According to r²SCAN, AcNi₂Ir₃ (P6/mmm, #191) has a volume of 16.7 Å³ per atom. At the r²SCAN level, LaYAgAl (F4̄3m, #216) shows a volume of 26.3 Å³ per atom. According to r2SCAN+rVV10, Sr₃Sc₂Bi₄ (C2/m, #12) has a principal component of the electric field gradient at the scandium site of -2.74 ×10²¹ V/m², an electric field gradient asymmetry η at the scandium nucleus of 0.61, an abs(C_Q) for Sc of 14.6 MHz and a highest pure quadrupole resonance frequency of scandium of 3.00 MHz. At the r2SCAN+rVV10 with HSE06 band edges level, the Ti₅Si₄(100)/NaTmS₂(0001) interface (remark: this method failed a lab check: a barrier's change between two metals on one substrate; 4f levels left out) shows a Schottky barrier height for electrons of 0.670 eV and a Schottky barrier height for holes of 2.50 eV. According to r2SCAN+rVV10, a HfRu(110)/GdGaO₃(001) junction (remark: this method failed a lab check: work of separation) has a separation work of 2.93 J/m². At the r2SCAN+rVV10 with HSE06 band edges level, the Mo₂N(001)/Ba₂HfS₄(001) interface (remark: this method failed a lab check: a barrier's change between two metals on one substrate) shows a Schottky barrier height for electrons of -0.68 eV and a Schottky barrier height for holes of 2.30 eV. At the r2SCAN+rVV10 level, KIrCl6 (C2/c) shows an average electron effective mass of 10.00 mₑ. According to r2SCAN+U, V₂O₂F₃ (P1̄, #2) has an energy above hull (E_hull) of 8 meV atom⁻¹ and a ρ of 4.19 g/cc. According to r²SCAN, TiMoN₂ (P4/mmm, #123) (remark: metallic, and in good metals electrons carry most of the heat) has a B/G of 2.11, a speed of longitudinal sound waves of 8.07 km/s, a transverse wave speed c_T of 4.35 km/s, an average sound velocity of 4.86 km/s, a Debye temperature of 674 K and a minimum lattice thermal conductivity κ_min of 2.0 W/m·K. According to r²SCAN, HfMnRuIr (F4̄3m, #216) has a Mn spin moment magnitude (with SOC) of 3.89 μ_B, a Ru spin moment magnitude (with SOC) of 0.28 μ_B, an Ir spin moment magnitude (with SOC) of 0.23 μ_B and a net spin magnetisation including spin-orbit coupling of 4.25 μB per formula unit. At the r2SCAN+U level, Mg30AlVO32 (P4/mmm) shows a NN Al–O separation of 1.98 Å, a NN Mg–O separation of 2.06 Å and a NN V–O separation of 2.15 Å. According to r²SCAN, V2Fe21B6 (Fm-3m) has a μ_0M of 1.76 T and a spin polarization P at the Fermi energy of -27 %. According to r²SCAN, HfIrGe (P6̄2m, #189) has a Hf 5d orbital occupancy per atom of 2.9, a Hf 5d-band center vs. E_F (occupied states) of -3.36 eV, an Ir 5d orbital occupancy per atom of 8.0, an Ir 5d-band center vs. E_F (occupied states) of -3.58 eV, a Ge 4s orbital occupancy per atom of 1.3 and a Ge 4s-band center vs. E_F (occupied states) of -9.83 eV. According to r²SCAN, Nb₃Ru₃Pd₂ (Pmmm, #47) has an Im ε_inter at ħω = 0.5 eV of 86, an Im ε_inter at ħω = 0.75 eV of 61, an Im ε_inter at ħω = 1 eV of 48, an Im ε_inter at ħω = 1.25 eV of 44, an Im ε_inter at ħω = 1.5 eV of 40 and an Im ε_inter at ħω = 2 eV of 38. At the r²SCAN level, the Si(100)–SrSi interface shows an interfacial energy of 0.560 J/m². In experiments on Li2SrNb2O7 (Cmcm), the volume is 11.74 Å³/atom (diffraction). At the r²SCAN level, Li₂SrNb₂O₇ (Cmcm, #63) shows a volume of 11.7 Å³ per atom. According to HSE06, LaGaSe₂ (Pm, #6) has a theoretical band gap E_g of 0.95 eV. According to r2SCAN+U+rVV10, TlMoHCl₆ (P1, #1) has an electron effective mass for density of states calculations of 2.9 mₑ, a 300 K effective density of conduction-band states N_C of 1.3e+20 per cm³, an energy distance to the next-lowest conduction band with the same spin orientation of 1.20 eV, a hole effective mass m_p* of 3.9 mₑ, a m*_DOS,h of 4.4 mₑ and an effective valence band density of states (300 K) of 2.3e+20 per cm³. According to r²SCAN, Mg₂Ni₅GaB₂ (P4/mbm, #127) has a Ni-3d N(E_F) per eV per Ni atom of 0.73, a Ga-4s N(E_F) per eV per Ga atom of 0.052, a Ga-4p N(E_F) per eV per Ga atom of 0.32 and a B-2p N(E_F) per eV per B atom of 0.47. According to r2SCAN+rVV10, KSbP₂Se₆ (P2₁, #4) has an energy above hull (E_hull) of 0.0 meV atom⁻¹, a cohesive energy E_c of 3.15 eV atom⁻¹, a ρ of 4.21 g/cc and a formation energy with SOC of -0.441 eV atom⁻¹. According to r2SCAN+rVV10, C₄H₄CdN₆S₄ (C2/c, #15) has an E(VB) − E(VB−1) of 0.02 eV. At the HSE06 level, Pb₂SnS₃ (I4/mmm, #139) shows a theoretical band gap E_g of 0.34 eV. According to r²SCAN, Rh2Al (Cmcm) has a theoretical band gap E_g of 0.00 eV. According to PBEsol, Ir₂NiAu₂ (R3̄m, #166) has a softest optical mode frequency at q = 0 (negative if unstable) of 50.81 1/cm.